DFT results

Task: estimate the revPBE+D3(BJ) result for cubic Laves phase Au2Na.
Answer: lowest ω_opt(Γ) (< 0 if imaginary) 50.66 cm^-1

Task: estimate the PET-OMAD-S (machine-learned potential) result for HfPd2Si2 (I4/mmm).
Answer: lowest ω_opt(Γ) (< 0 if imaginary) 100.0 cm^-1

Task: estimate the PET-MAD-S 1.6 (machine-learned potential) result for AlB2-type titanium diboride (+2.4% [1-100] uniaxial strain).
Answer: lowest ω_opt(Γ) (< 0 if imaginary) 463.8 cm^-1

Task: estimate the Stillinger-Weber (force field) result for ordered Hg0.5Zn0.5Te (P-4m2) (-0.75% [110] uniaxial strain).
Answer: lowest ω_opt(Γ) (< 0 if imaginary) 63.89 cm^-1

Task: estimate the GFN1-xTB (tight binding) result for wurtzite boron phosphide (at 6 gigapascals).
Answer: lowest ω_opt(Γ) (< 0 if imaginary) 188.3 cm^-1

Task: estimate the PET-OMat-S (machine-learned potential) result for Al2InSc2N5 (Immm).
Answer: lowest ω_opt(Γ) (< 0 if imaginary) -196.9 cm^-1

Task: estimate the GGA-PBEsol result for Zr2NbCN2 (I4mm).
Answer: lowest ω_opt(Γ) (< 0 if imaginary) 163.1 cm^-1

Experimentally, unstrained Y (P63/mmc) has a resistivity of 72.5 μΩ cm (in the basal plane, 295 K, handbook value). Experimentally, unstrained Y (α, P63/mmc) has a resistivity of 35.5 μΩ cm (single crystal, along c, 298 K) and an electron–phonon coupling constant of 0.3.
Q: What does GGA-PBEsol give for hcp Y (P63/mmc) (+0.5% biaxial strain in the (0001) plane)?
A: The lowest ω_opt(Γ) (< 0 if imaginary) is 91.01 cm^-1, the ρab (phonon-limited, 300 K) is 68.95 μΩ-cm, the phonon contribution to the c-axis resistivity at room temperature is 30.73 μΩ-cm, the λ is 0.639 and the electron mean free path λ (300 K) is 2.283 nm.

Q: What does r²SCAN give for NbSiC2 (P3m1)?
A: The lowest ω_opt(Γ) (< 0 if imaginary) is 157.3 cm^-1.

Q: What does GGA-PBEsol give for GeCoSi (F-43m)?
A: The lowest ω_opt(Γ) (< 0 if imaginary) is 240.1 cm^-1.

Task: estimate the SevenNet-l3i5 (machine-learned potential) result for Al3CuAg (P3m1).
Answer: lowest ω_opt(Γ) (< 0 if imaginary) 78.43 cm^-1

Q: What does MACE-MPA-0 (machine-learned potential) give for SnGaBaH (P3m1) (at the lattice parameters of SrGaSnH)?
A: The lowest ω_opt(Γ) (< 0 if imaginary) is 108.2 cm^-1.

Q: What does EAM (force field) give for TiTaW2 (P4/mmm)?
A: The lowest ω_opt(Γ) (< 0 if imaginary) is 101.0 cm^-1.

Task: estimate the GGA-PBEsol result for L12 PdCu3 (Pm-3m) (-0.8% biaxial strain in the (001) plane).
Answer: lowest ω_opt(Γ) (< 0 if imaginary) 151.1 cm^-1, ρab (phonon-limited, 300 K) 2.612 μΩ-cm, phonon contribution to the c-axis resistivity at room temperature 2.683 μΩ-cm, λ 0.113 and electron mean free path λ (300 K) 33.69 nm

Q: What does GGA-PBE give for B3 beryllium sulfide (-3% [111] uniaxial strain)?
A: The lowest ω_opt(Γ) (< 0 if imaginary) is 565.5 cm^-1.

Task: estimate the PET-MAD-S 1.6 (machine-learned potential) result for cubic magnesium stannide ((001) biaxial strain, ε = +1.5%).
Answer: lowest ω_opt(Γ) (< 0 if imaginary) 179.6 cm^-1

Q: What does MACE-MPA-0 (machine-learned potential) give for NbTaSi (P3m1)?
A: The lowest ω_opt(Γ) (< 0 if imaginary) is 94.87 cm^-1.

Q: What does r²SCAN give for ZrMo3N4 (P-6m2)?
A: The lowest ω_opt(Γ) (< 0 if imaginary) is 97.85 cm^-1.

Task: estimate the GGA-PBEsol result for In2GaAs2Sb (I-4m2).
Answer: lowest ω_opt(Γ) (< 0 if imaginary) 33.04 cm^-1

Task: estimate the r²SCAN result for Al2TaTi (P4/mmm).
Answer: lowest ω_opt(Γ) (< 0 if imaginary) 137.4 cm^-1, ρab (phonon-limited, 300 K) 13.73 μΩ-cm, phonon contribution to the c-axis resistivity at room temperature 15.97 μΩ-cm, λ 0.352 and electron mean free path λ (300 K) 8.092 nm

In the lab, Ga0.5Al0.5As (alloy, F-43m) at ambient pressure shows a thermal conductivity of 11 W/(m K) (alloy).
Task: estimate the GGA-PBEsol result for ordered Ga0.5Al0.5As (P3m1) (at 8 gigapascals).
Answer: lowest ω_opt(Γ) (< 0 if imaginary) 45.13 cm^-1, average κL at room temperature 25.78 W m-1 K-1, 300 K lattice thermal conductivity (LTC) transverse to the c axis 27.07 W m-1 K-1 and κl,avg (300 K, no isotope scattering) 26.11 W m-1 K-1

Task: estimate the PET-MAD-S 1.6 (machine-learned potential) result for NbVHfN3 (I4mm).
Answer: lowest ω_opt(Γ) (< 0 if imaginary) 114.2 cm^-1

Q: What does GGA-PBEsol give for Mg2PI (R-3m)?
A: The lowest ω_opt(Γ) (< 0 if imaginary) is 23.73 cm^-1, the direction-averaged optical dielectric constant is 7.556, the mean linear expansion coefficient α at room temperature is 21.42 ppm/K, the linear thermal expansion coefficient perpendicular to the c axis at room temperature is 17.00 ppm/K, the linear thermal expansion coefficient parallel to the c axis at room temperature is 30.26 ppm/K and the average Grüneisen parameter at room temperature is 1.832.

Q: What does GGA-PBEsol give for Sn3Ag (P-6m2)?
A: The lowest ω_opt(Γ) (< 0 if imaginary) is 23.86 cm^-1.

Q: What does GGA-PBE give for delafossite copper indium oxide?
A: The lowest ω_opt(Γ) (< 0 if imaginary) is 122.0 cm^-1.

Q: What does LDA give for B2NP (R3m)?
A: The lowest ω_opt(Γ) (< 0 if imaginary) is 300.1 cm^-1.

Q: What does GGA-PBEsol give for NaNCO (R3m)?
A: The lowest ω_opt(Γ) (< 0 if imaginary) is 118.5 cm^-1.

Task: estimate the GGA-PBEsol result for HfWN2 (P-6m2).
Answer: lowest ω_opt(Γ) (< 0 if imaginary) 130.4 cm^-1

Q: What does GGA-PBEsol give for Al2GaP3 (I-4m2)?
A: The lowest ω_opt(Γ) (< 0 if imaginary) is 105.8 cm^-1, the average κL at room temperature is 38.74 W m-1 K-1, the 300 K lattice thermal conductivity (LTC) transverse to the c axis is 43.27 W m-1 K-1 and the κl,avg (300 K, no isotope scattering) is 39.53 W m-1 K-1.

Experiment gives FeSi (P213) a thermal conductivity of 10 W/(m K) (298 K).
Q: What does GGA-PBEsol give for ε-FeSi (P213)?
A: The lowest ω_opt(Γ) (< 0 if imaginary) is 212.6 cm^-1, the average κL at room temperature is 23.50 W m-1 K-1 and the κl,avg (300 K, no isotope scattering) is 24.05 W m-1 K-1.

Task: estimate the GGA-PBEsol result for AlCuNi (I4mm).
Answer: lowest ω_opt(Γ) (< 0 if imaginary) 205.8 cm^-1

Q: What does PBE+D3(BJ) give for Mo3WS5Se3 (Pm) (+4.5% shear, axes [010] and [001])?
A: The lowest ω_opt(Γ) (< 0 if imaginary) is 25.89 cm^-1.